In the laboratory, Al3Sc (cubic, Pm-3m, 4 atoms per cell) shows a volume of the conventional unit cell of 69.12 Å³.

In the laboratory, InPd5P (P4/mmm, Z = 1, powder, Rietveld refinement) shows a volume of the conventional unit cell of 107 Å³.

In the laboratory, SrGe3Pt (I4mm, Z = 2, X-ray powder diffraction) shows a volume of the conventional unit cell of 204 Å³.

In the laboratory, NiS (B13 millerite, R3m, hexagonal axes, Z = 9) shows a volume of the conventional unit cell of 250.9 Å³.

In the laboratory, SrMgSn (Pnma, Z = 4, diffraction) shows a volume of the conventional unit cell of 352.1 Å³.

In the laboratory, CdTe (zinc blende, F-43m, Z = 4) shows a volume of the conventional unit cell of 272.5 Å³.

In the laboratory, CuSn (NiAs type, P63/mmc, 4 atoms per cell, 298 K) shows a volume of the conventional unit cell of 77.78 Å³.

According to lab measurements, UPb3 (Pm-3m, Z = 1, diffraction) has a volume of the conventional unit cell of 110 Å³.

According to lab measurements, InP3 (R-3m, hexagonal axes, 24 atoms per cell) has a volume of the conventional unit cell of 475 Å³.

In the laboratory, Zr4Rh2O (Fd-3m, Z = 16, 295 K, powder XRD) shows a volume of the conventional unit cell of 1898 Å³.

In the laboratory, TbZn (CsCl type, Pm-3m, Z = 1, 298 K) shows a volume of the conventional unit cell of 45.73 Å³.

In the laboratory, NaC6O3NH6S (P21/c, Z = 4, 298 K, diffraction) shows a volume of the conventional unit cell of 794.8 Å³.

In the laboratory, C8H3S3 (C2/c, 112 atoms per cell, 160 K, diffraction) shows a volume of the conventional unit cell of 1426 Å³.

According to lab measurements, Ca2H3Br (P-3m1, Z = 1, cell quoted from ICSD entry 420928) has a volume of the conventional unit cell of 92.46 Å³.

In the laboratory, PNF2 (Pnma, Z = 12, diffraction) shows a volume of the conventional unit cell of 738.8 Å³.

According to lab measurements, NiFe2O4 (inverse spinel, Fd-3m, Z = 8) has a volume of the conventional unit cell of 574.9 Å³.